Crystal & Symmetry & System & Functional & Remark & Result & experimental value \\
\hline
Ca$_3$WN$_3$ & Cmcm, #63 & - & DFT-r2SCAN & - & formation enthalpy -1.08 eV/atom & - \\
Cd3HgSe2Te2 & Amm2 & - & mBJ & - & hole effective mass m$_h$* harmonically averaged over directions 0.273 m_e; median optical transition energy E$_{med}$ 4.875 eV & - \\
Sr2La4Bi3O2 & I4/mmm & - & r²SCAN+rVV10 & - & magnitude of C$_Q$(La) 61.8 MHz; max. NQR freq. (La) 13.1 MHz; electric field gradient V$_{zz}$ at O 0.48 ×10²¹ V/m²; (V$_{xx}$ − V$_{yy}$)/V$_{zz}$ at the O site 0.00; magnitude of C$_Q$(O) 0.296 MHz; max. NQR freq. (O) 0.089 MHz & - \\
Ta$_4$Nb$_2$Mn$_7$ & R$\bar{3}$m, #166 & u: 6.9, j: 0.87, double counting: fixed, bands: r2scan, kelvin: 600 & r²SCAN+DMFT at 600 K with U = 6.9 eV, J = 0.87 eV and a fixed double counting, paramagnetic & - & PM-state E$_{gap}$ (DMFT) 0.0 eV; largest long-lived local moment along one axis in paramagnetic DMFT 1.32 Bohr magnetons & - \\
SnHgSe$_2$ & P6$_3$mc, #186 & - & vdW-DF2 & without LO-TO splitting & highest optical phonon frequency at Γ 158 cm^-1 & - \\
EuPa$_2$O$_6$ & P$\bar{3}$m1, #164 & - & DFT-r2SCAN & - & magnetic moment 0.78 μB per atom & - \\
La$_8$Ge$_5$Bi & I$\bar{4}$, #82 & - & DFT-r2SCAN & - & magnetic moment 0.00 μB per atom & - \\
Na$_2$MoF$_6$ & P$\bar{3}$1m, #162 & - & r²SCAN+U & - & formation enthalpy -2.92 eV/atom & - \\
GaS & R-3m & - & r²SCAN and r²SCAN+rVV10 & - & ε$_∞$ 5.85; ionic contribution to the dielectric constant 2.29; refractive index (RI) 2.42; birefringence magnitude 0.294; sub-bandgap reflectance 0.172; high-frequency polarizability α$_∞$ 6.37 Å³ per formula unit & GaS (P63/mmc): refractive index 2.715 (at 633 nm); GaS (beta, hexagonal layered, P63/mmc): electronic permittivity 6.54 (single crystal, in the basal plane, 300 K, refractive index dispersion from transmission and reflection) \\
ZrAgZnSn & Pmmm, #47 & - & DFT-r2SCAN & - & interband part of Im ε(ω) at a photon energy of 0.5 eV 18; interband part of Im ε(ω) at a photon energy of 0.75 eV 19; interband part of Im ε(ω) at a photon energy of 1 eV 19; interband part of Im ε(ω) at a photon energy of 1.25 eV 17; interband part of Im ε(ω) at a photon energy of 1.5 eV 18; interband part of Im ε(ω) at a photon energy of 2 eV 19 & - \\
C2H2N4O3 & P21/c & - & r²SCAN+rVV10 & - & hull distance 440 meV per atom; atomisation energy per atom 4.62 eV/atom; ρ 2.00 g cm⁻³ & - \\
Gd3MnI3 & P21/m & - & r²SCAN+rVV10 & - & maximum sphere-projected spin moment 7.43 Bohr magnetons & - \\
Zr3GeO8 & I-42m & - & DFT-r2SCAN & - & NLO coefficient d$_{powder}$ 3.25 pm/V; maximum second-order NLO coefficient d for co-polarized fundamental and SH waves 4.44 pm/V; Miller's ratio 0.060 pm/V & - \\
MgTiFe$_4$ & F$\bar{4}$3m, #216 & uniaxial strain ε = +0.5% along [111] & DFT (LDA) & - & electronic DOS in a window of about ±0.2 eV centered on the Fermi energy 0.779 states/eV per atom; near-E$_F$ spin polarization 3.53 %; largest single-site spin moment (m$_{max}$) 1.350 Bohr magnetons; magnetocrystalline anisotropy K per atom (K > 0 for an easy axis) -0.001 meV per atom; magnetocrystalline anisotropy energy density (positive for an easy axis) -0.009 MJ/m³; element-resolved orbital moment for the most magnetic element 0.037 Bohr magnetons & - \\
CuTi$_2$Se$_4$ & Fd$\bar{3}$m, #227 & - & DFT-r2SCAN & - & μ_Cu -0.04 Bohr magnetons; μ_Ti 0.46 Bohr magnetons; μ_Se -0.03 Bohr magnetons & - \\
K2SbClF6 & P1 & - & DFT-HSE06 & - & calculated E$_g$^dir 3.94 eV; calculated band gap in the presence of spin-orbit coupling 3.78 eV; calculated direct band gap with SOC 3.92 eV & - \\